Calculated properties

Experimentally, BaLa2ZnO5 (I4/mcm) has an optical gap of 4.7 eV (roughly, from a Tauc plot for an indirect gap, at an unstated temperature, by diffuse reflectance, on a powder).
Q: What does HSE06 hybrid DFT give for BaLa2ZnO5 (space group I4/mcm)?
A: The computed Eg is 4.66 eV.